Computed values

MACE-MPA-0 (machine-learned potential) run on CoV in Pm-3m finished: volume = 12.0 Å³/atom
DFT (r2SCAN) run on X2-Sc2SiO5 in C2/c finished: energy above hull = 15 meV/atom, cohesive energy = 6.92 eV/atom, density = 3.51 g/cm³; vs measured: density = 3.49 g/cm³
DFT (r2SCAN) run on Nb₂Pd₃Pt₄ in C2/m finished: resistivity times mean free path along worst axis = 25.0 ×10⁻¹⁶ Ω m²
DFT (r2SCAN) run on crystalline ScVC2 on amorphous ZrO2 with 2 O/nm² between them (remark: a learned potential made the glass; this method failed its lab check) finished: effective work function = 3.547 eV
r2SCAN+D4 run on Ge8AsTe in Cmc21 finished: barrier to sliding = 1.05 meV/Å²
DFT (r2SCAN) run on a-Si₀.₆Zr₀.₄O₂/InAlAs₂ stack (remark: a learned potential made the glass; this method failed its lab check) finished: insulator density = 3.211 g/cm³, insulator's optical permittivity = 2.837
r2SCAN+rVV10 run on melt-quenched amorphous indium tin tungsten oxide (In₀.₅₈Sn₀.₂₆W₀.₁₆O₁.₈₇) (remark: a learned potential made the glass) finished: harmonic heat capacity (500 K) = 0.409 J/(g K), harmonic heat capacity (600 K) = 0.422 J/(g K)
DFT (LDA) run on Ni₂Sn₃ in P6₃/mmc (remark: doubtful: it includes the strain energy of another functional's geometry) finished: formation energy = -0.28 eV/atom
r2SCAN shifted to the HSE06 gap run on CuGa₂O(SeO₃)₃ in Pmna finished: onset of direct absorption at 1 per μm = 3.52 eV, theoretical onset above band gap = 0.12 eV, direct absorption at 589 nm = 0.00 per μm, efficiency of an ideal solar cell 0.5 μm thick by direct absorption = 1.1 %
hybrid DFT (HSE06) run on CuInTeS in Cc, (1 1 0) surface plane, Te-terminated, with In beneath, from the bulk band edges finished: surface ionization energy = 5.26 eV
WC run on NaAuI₃ in C2/m, (0 1 0) surface plane, 8.1 Å thick finished: surface ionization energy = 6.27 eV
hybrid DFT (HSE06) run on vacancy-ordered double perovskite Cs₂TeI₆, Sn at the Te position (Sn_Te) (remark: further charges may be stable) finished: transition level above valence band (0/-1) = 1.70 eV, transition level below conduction band (0/-1) = 0.07 eV
r2SCAN with spin–orbit coupling run on Cs₅CuBi₂ in R-3m finished: valence spin splitting = 0.00 meV, valence spin splitting coefficient α = 0.00 eV Å, conduction spin splitting = 0.00 meV, conduction spin splitting coefficient α = 0.00 eV Å
r2SCAN+rVV10 run on Cu₂InBr₈ in C2/m finished: net magnetic moment = 0.09 μB/atom
DFT (r2SCAN) run on Zr2TiNb in Fm-3m finished: magnetisation = 0.10 T, spin polarisation at Fermi level = 24 %
r2SCAN+rVV10 run on Na4EuGe2Te6 in C2 finished: mean electron effective mass = 0.63 m_e
DFT (r2SCAN) run on Ti₃Au₄Sn₄ in I-42m finished: mean Bader charge (Ti) = 1.51 e, mean Bader charge (Au) = -1.50 e, mean Bader charge (Sn) = 0.37 e
hybrid DFT (HSE06) run on ZnMn₃O(PO₄)₃ in P2₁/m finished: theoretical least direct gap = 2.54 eV
r2SCAN+rVV10 run on K₃LaP₂S₈ in P2₁/c finished: distance to the next valence band = 0.00 eV
DFT (r2SCAN) run on BaMgSiO₄ in P6₃ finished: distance to the next valence band = 0.00 eV
DFT (r2SCAN) run on ordered LiTa₀.₂₅Nb₀.₇₅O₃ in R3, Ta 4f XPS peak, reference: tantalum, in space group 229 finished: binding energy from the valence band top = 23.07 eV, binding energy shift = 1.47 eV, initial state part of the shift = -0.40 eV, screening part of the shift = 1.87 eV
DFT (r2SCAN) run on Mg2SnO4 in Pbam, at 600 K finished: lattice thermal conductivity = 5.1 W/(m K), isotopically pure lattice thermal conductivity = 5.1 W/(m K), lattice thermal conductivity in 100 nm grains = 4.2 W/(m K), lattice thermal diffusivity = 1.5 mm²/s, isochoric heat capacity = 3.45 MJ/(m³ K), heat capacity weighted anharmonic linewidth percent of frequency = 4.5
r2SCAN with HSE06 band edges run on NH₄CsF₂ in Pnma, S at the F position (S_F), Wyckoff position 4c at (0.26, 0.25, 0.5), chemical potentials set by the host's decomposition phases (remark: further charges may be stable) finished: formation energy with Fermi level in mid gap = 1.98 eV
DFT (r2SCAN) run on α-GdB₃O₆, calculated at 600 K finished: lattice thermal conductivity within one 100 nm grain (a) = 3.5 W/(m K), lattice thermal conductivity within one 100 nm grain (b) = 1.4 W/(m K), lattice thermal conductivity within one 100 nm grain (c) = 1.3 W/(m K)
DFT (r2SCAN) run on MgHfZrPd in P4mm, (0 0 1) surface plane, Mg-terminated, with Pd beneath and, on the other side, Zr-terminated, with Hf beneath finished: mean surface energy = 1.14 J/m², mean tensile surface stress averaged over directions = 1.1 N/m
r2SCAN+rVV10 run on C₁₂H₈Br₂N₄Ni in Fdd2 finished: net magnetic moment = 0.07 μB/atom
DFT (r2SCAN) run on TiVRu in Cmcm finished: nearest neighbours (Ti–Ru) = 2.59 Å, nearest neighbours (V–Ru) = 2.63 Å
DFT (r2SCAN) run on EuCoGe₃ in I4mm finished: formation energy = -0.45 eV/atom
DFT (r2SCAN) run on Hf₃Al₃C₅ in P6₃/mmc finished: formation energy = -0.71 eV/atom
r2SCAN0 run on antifluorite Mg₂Ge finished: theoretical least direct gap = 2.68 eV; vs measured: smallest direct gap = 1.64 eV
PBEsol+U run on monoclinic wolframite-type CuWO₄ finished: electronic permittivity = 6.14, ionic permittivity = 10.8, refractive index = 2.48, birefringence = 0.197, reflectance below the gap = 0.181, electronic polarisability = 9.85 Å³ per formula unit; vs measured: CuWO4 (P-1): electronic permittivity = 4.5 (along c, fit to index dispersion from interference fringes)
r2SCAN+U run on In₂CrWO₈ in Cmmm finished: distance to the next valence band of its spin = 0.37 eV